{"formula": "Cs2LiAgPo2", "sg": "P-4m2", "xc": "r2SCAN+rVV10", "average volume per atom [Å³/atom]": 37.0}
{"formula": "hexagonal BaZrCu4", "sg": "P6/mmm", "xc": "PBE", "average volume per atom [Å³/atom]": 20.4}
{"formula": "Nb3Sb", "sg": "Pm-3n", "xc": "PBEsol", "average volume per atom [Å³/atom]": 18.0, "expt.": "volume = 18.19 Å³/atom (diffraction)"}
{"formula": "trigonal ordered Ga0.5Al0.5N", "sg": "P3m1", "case": "(0001) biaxial strain, ε = -1.2%", "xc": "optB88-vdW", "average volume per atom [Å³/atom]": 11.0}
{"formula": "hexagonal ZrMoP", "sg": "P-62m", "xc": "r2SCAN", "average volume per atom [Å³/atom]": 16.0}
{"formula": "rhombohedral Pb2TeI2", "sg": "R-3m", "xc": "vdW-DF3-opt2", "average volume per atom [Å³/atom]": 38.9}
{"formula": "B2 cobalt monoaluminide", "case": "at p = 15 GPa", "xc": "PET-OMat-S (machine-learned potential)", "average volume per atom [Å³/atom]": 10.8}
{"formula": "HgZn2S3", "sg": "Cmc21", "xc": "r2SCAN+rVV10", "average volume per atom [Å³/atom]": 21.2}